Calculations on cristobalite-type BPO4 (I-4) with PBEsol yield a volume of 10.7 Å³ per atom. Measurements on BPO4 (I-4) find a volume of 10.38 Å³/atom (diffraction). Calculations on hexagonal delafossite copper scandium oxide with LDA yield a volume of 12.1 Å³ per atom. In experiments on CuScO2 (P63/mmc), the volume is 12.79 Å³/atom (250 K, diffraction).